Simulation summary

Within the RPA on formation and cohesion (on r2SCAN's orbitals), B2 InPd (remark: from fcc In) is found to have a formation energy by the RPA of -0.59 eV per atom. As measured, it has a formation enthalpy of -122.8 kJ/mol, or -0.6364 eV/atom (powder, 320 K, liquid-tin solution calorimetry).
Within the RPA on formation and cohesion (on r2SCAN's orbitals), orthorhombic IrTaSi (Pnma) is found to have a formation energy by the RPA of -0.82 eV per atom and a cohesive energy by the RPA of 7.41 eV per atom.
Within the RPA on formation and cohesion (on r2SCAN's orbitals), antiperovskite Ca₃SbN is found to have a formation energy by the RPA of -1.20 eV per atom and a cohesive energy by the RPA of 3.63 eV per atom.